Simulation summary

- Ge3N4 (No. 220): HSE06@PBE theoretical widest DOS gap near the Fermi level EF 3.186 eV, theoretical energy of the lowest unoccupied state relative to the highest occupied state 3.186 eV
- GeSbAsSe4 (No. 160): r2SCAN+rVV10 volumetric mass density 5.76 g/cc, E_compound − E_competing phases 74 meV per atom, cohesive energy Ec 3.14 eV/atom
- Tl2Si2S5 (I-4): r2SCAN magnetic moment 0.00 μ_B/atom
- hawleyite (CdS): PBEsol a 5.823 Å, volumetric mass density 4.860 g/cc, nearest-neighbor distance averaged over all atoms 2.522 Å, shortest center-to-vertex distance in the Cd coordination polyhedron 2.522 Å, longest Cd–X distance (X = first-shell neighbor) 2.522 Å [measured: a = 5.835 Å (zincblende), density 4.87 g/cm³ (zincblende, 300 K)]
- InYSb2O8 (No. 13): r2SCAN electron effective mass m* 0.33 m₀
- NdLi5B16O28 (No. 1): r2SCAN mean atomic volume 9.6 Å3/atom
- GeSSe (P2/m), sheet, 1 layer: PBE+D3(BJ) energy of cleavage 0.36 J/m^2
- HfCoF6 (No. 149): r2SCAN+U (remark: the magnetic order is undecided) highest magnetic moment on any atom 2.66 μB, spontaneous magnetization 0.00 T, E(lowest non-FM order) − E(FM) 0.0 meV per magnetic atom
- Ir3Ta2Hf3 (No. 99): r2SCAN mean atomic volume 17.6 Å3/atom
- NH4VCl4 (No. 88): r2SCAN+U+rVV10 volumetric mass density 1.99 g/cc, E_compound − E_competing phases 41 meV per atom
- AgLa (No. 221): PBEsol mean atomic volume 26.4 Å3/atom [measured: volume 26.58 Å³/atom (diffraction)]
- YLuSb2 (No. 123): PBEsol bulk resistivity at room temperature 20.8 uOhm cm
- KIO3 (No. 173): r2SCAN volumetric mass density 2.97 g/cc, cohesive energy Ec 3.03 eV/atom [measured: KIO3 (P1): density 3.979 g/cm³]
- NbO2Br (No. 11): HSE06+D3 magnetic moment 0.00 μ_B/atom
- HgSrPI (No. 25): MACE-MPA-0 (machine-learned potential) lowest ω_opt(Γ) (< 0 if imaginary) 35.36 1/cm
- Cr3RbO8 (No. 147): r2SCAN+U volumetric mass density 3.38 g/cc, E_compound − E_competing phases 6 meV per atom
- Al2YLaO6 (No. 14): DD-r2SCANH with spin-orbit coupling smallest vertical gap relative to the band gap Eg, both from DD-r2SCANH 0.00 eV
- InAgNi2 (No. 225): LDA density of states N(E) averaged over approximately EF ± 0.2 eV 0.584 states/eV per atom, average Fermi velocity 5.499 10⁵ m/s
- Cu2PbS2 (No. 139): HSEsol E_f -0.36 eV/atom
- Nb2Se (No. 129): r2SCAN+rVV10 mean atomic volume 19.0 Å3/atom [measured: Nb2Se (C2/m): volume 18.51 Å³/atom (diffraction)]
- zinc-blende ZnSe (No. 216), -1.5% (001) biaxial strain: PBE theoretical band-gap energy 1.18 eV [measured: unstrained ZnSe (F-43m): band gap 2.58 eV (298 K)]
- Bi2PtI (No. 166), spin polarization neglected: r2SCAN E_f -0.31 eV/atom
- W2NaO6 (No. 123): r2SCAN photon-energy span of the optically clear window above the lowest-lying plasmon mode 1.45 eV, bandwidth of hyperbolic dispersion 0.00 eV, C*ab 67, lightness in CIE L*a*b* colour space 34, colour coordinate a* 67, b* value 3
- Ga2NP (No. 26): PBEsol lowest ω_opt(Γ) (< 0 if imaginary) 91.52 1/cm, lattice thermal conductivity at room temperature, averaged over x, y and z 55.29 W/(m K), Tr(κL)/3 at room temperature with zero isotopic mass variance 57.06 W/(m K)
- Ta2ZrC3 (I4/mmm): PET-OMAD-S (machine-learned potential) E_f -0.80 eV/atom
- TbAgAs2 (P4/nmm): r2SCAN+rVV10 E_f -0.90 eV/atom
- CsSbB2O6 (No. 167): r2SCAN (remark: without LO-TO splitting) highest optical phonon frequency at Γ 1241 1/cm
- Cs2Te (No. 62): r2SCAN+rVV10 magnetic moment 0.00 μ_B/atom
- BiCsO2 (No. 15): r2SCAN, of the electrons alone, at long wavelengths index of refraction (n) 1.900, refractive index anisotropy (Δn) 0.286
- TaCaN2 (No. 227), wavelength: 555, thickness: 200: PBEsol difference in reflectivity between polarization directions at a wavelength of 555 nm 0 points
- NaYS2 (R-3m): PBEsol a 3.935 Å, c 19.76 Å, volumetric mass density 3.308 g/cc, nearest-neighbor distance averaged over all atoms 2.766 Å, average bond length from Na to its 6 closest atoms 2.895 Å [measured: a = 3.96, c = 19.867 Å (302 K, diffraction)]
- AuKS (No. 63): r2SCAN+rVV10 magnetic moment 0.00 μ_B/atom